Calculated properties

compound & symmetry & case & method & remark & result & measured \\
\hline
Mn5Pd6Sb & P2/m & - & r²SCAN & - & formation enthalpy -0.48 eV atom⁻¹ & - \\
wurtzite CdS & - & - & derived from HSE06 and from an estimate of the branch point (r²SCAN+rVV10) & - & shifted branch-point energy relative to the conduction band minimum -0.46 eV & - \\
Ac2CuO4 & I4/mmm & - & r²SCAN & - & Neel temperature 239 K; mean-field transition temperature T$_{MF}$ 449 K; Curie–Weiss temperature -218 K; magnon bandwidth W 477 meV; maximum magnon propagation speed 160 km s⁻¹ & - \\
tetragonal ordered InSb$_{0.5}$P$_{0.5}$ & I$\bar{4}$2d & valence-band holes & HSE06 + spin-orbit coupling & - & thermopower at 900 K for a doping level of 1e+18 cm⁻³ 486 μV/K; thermopower at 900 K for a doping level of 1e+19 cm⁻³ 410 μV/K; thermopower at 900 K for a doping level of 1e+20 cm⁻³ 230 μV/K; thermopower at 900 K for a doping level of 1e+21 cm⁻³ 98 μV/K & - \\
tetragonal ZrRhCuSi$_{2}$ & I$\bar{4}$m2 & - & PET-OMat-S (machine-learned potential) & - & elastic stiffness coefficient c$_{44}$ 72.92 GPa; Voigt-Reuss-Hill Poisson ratio ν$_{VRH}$ 0.331; v$_{L}$ (polycrystal) 5.937 km s⁻¹; speed of sound (shear waves, polycrystal) 2.981 km s⁻¹; Debye temperature from elastic constants 404.0 K & - \\
ScRhSn & P63/mmc & - & r²SCAN & - & optical absorption per unit volume of a small spherical particle in water between 400 and 700 nm 16 μm²/μm³; optical absorption per unit volume of a small spherical particle in water between 700 and 1350 nm 7.5 μm²/μm³ & - \\
monoclinic TiV$_{6}$Fe$_{2}$ & C2/m & - & r²SCAN & - & number of electrons in occupied 3d states per Ti atom 3.0; Ti 3d-band center vs. E$_{F}$ (occupied states) -1.84 eV; number of electrons in occupied 3d states per V atom 4.0; V 3d-band center vs. E$_{F}$ (occupied states) -1.62 eV; number of electrons in occupied 3d states per Fe atom 6.9; Fe 3d-band center vs. E$_{F}$ (occupied states) -2.22 eV & - \\
orthorhombic VAu$_{2}$ & Cmcm & ε_[100] = -3%, uniaxial & PBEsol & - & lattice constant a 8.165 Å; length of lattice vector b 4.844 Å; c 4.801 Å; mass density 15.56 g cm⁻³; nearest-neighbor distance averaged over all atoms 2.703 Å; shortest Au–neighbor distance in the first coordination shell 2.684 Å & VAu2 (Cmcm): a = 8.482, b = 4.81, c = 4.684 Å (diffraction, on the paper's own axes) \\
tetragonal YAgZnGa$_{2}$ & I$\bar{4}$m2 & - & r²SCAN & - & nearest-neighbour spacing d(Ga–Ga) 2.40 Å; Ag–Ga nearest-neighbor distance 2.57 Å; Zn–Ga nearest-neighbor distance 2.57 Å; Y–Ga nearest-neighbor distance 3.18 Å & - \\
Ti3TaAl2C2 & P3m1 & - & PBEsol + spin-orbit coupling & - & phonon energy at which the cumulative resistivity at 77 K reaches 50% of its total 22 meV & - \\
α-Ga$_{2}$O$_{3}$ (0001)/YSe interface & - & - & r²SCAN & - & interfacial energy -1.10 J/m2 & - \\
rhombohedral BiSn$_{3}$Te$_{4}$ & R$\bar{3}$m & - & r²SCAN+rVV10 & - & color coordinate L* 89; a* 3; b* -1; C*$_{ab}$ 3 & - \\
hexagonal Dy$_{3}$BeCrS$_{7}$ & P6$_{3}$ & - & r²SCAN & 4f levels left out & E_above_hull 43 meV/atom; mass density 5.40 g cm⁻³; total magnetic moment without the 4f contribution 0.00 μB per formula unit & - \\
MnF4 & I41/a & neutral Mn vacancy, Mn-rich & r²SCAN+U & - & defect formation enthalpy ΔH$_{f}$ 13.09 eV & - \\
monoclinic NiMn$_{2}$Te$_{4}$ & C2/m & - & r²SCAN & - & number of electrons in occupied 3d states per Ni atom 8.8; Ni 3d-band center vs. E$_{F}$ (occupied states) -2.28 eV; number of electrons in occupied 3d states per Mn atom 5.5; Mn 3d-band center vs. E$_{F}$ (occupied states) -3.42 eV; number of electrons in occupied 5s states per Te atom 1.9; Te 5s-band center vs. E$_{F}$ (occupied states) -11.56 eV & - \\
P63/mmc ZrNi3(0001) on R-3c LaAlO3(0001) & - & - & r²SCAN+rVV10 with HSE06 band edges & this method failed a lab check: a barrier's change between two metals on one substrate & E$_{c}$ − E$_{F}$ at the interface 0.63 eV; E$_{F}$ − E$_{v}$ at the interface 4.62 eV & - \\
monoclinic SO$_{2}$ & P2$_{1}$ & - & HSE06+D3 & - & volume 19.6 A^3/atom & SO2 (Aea2): volume = 18.45 Å³/atom (143 K, diffraction) \\
orthorhombic BaCaZnSb$_{2}$ & Cmc2$_{1}$ & calculated at 300 K & r²SCAN+rVV10 & - & κ$_{L}$ along a 2.5 W/(m·K); lattice thermal conductivity κ$_{l}$ in the b direction 1.8 W/(m·K); phonon thermal conductivity parallel to c 1.5 W/(m·K) & - \\
Ga6Al5 & C2/m & - & r²SCAN & - & reflectance at 450 nm 87 %; reflectance at 550 nm 86 %; reflectance at 633 nm 86 %; reflectance at 650 nm 86 % & - \\
WRh2Ir & Cmcm & 193Ir Mössbauer spectrum & r²SCAN & - & isomeric shift of iridium referred to Ir metal 0.83 mm/s & - \\
C26H32N2O13 & C2 & - & r²SCAN+rVV10 & - & number of electrons in occupied 2p states per N atom 3.6; occupied N 2p band centre relative to the VBM -5.64 eV & - \\
Fr3NaMn2Cl8 & P-3m1 & - & r²SCAN+U+rVV10 & - & V$_{zz}$(Na) -0.35 ×10²¹ V/m²; quadrupole asymmetry parameter for sodium 0.00; Na quadrupolar coupling magnitude 0.891 MHz; position of the highest-frequency peak in the sodium NQR spectrum 0.446 MHz; V$_{zz}$(Mn) -3.36 ×10²¹ V/m²; quadrupole asymmetry parameter for manganese 0.00 & - \\
tetragonal MgZn$_{2}$F$_{6}$(100) slab & P4$_{2}$/mnm & terminated by 3 F, with MgZn$_{2}$ beneath, from the bulk band edges & HSE06 & - & VBM depth below vacuum 10.72 eV & - \\
monoclinic ordered Ta$_{0.5}$Nb$_{0.5}$ & P2$_{1}$/m & - & r²SCAN & - & ε″ (interband, 3 eV) 18; ε″ (interband, 5 eV) 21 & - \\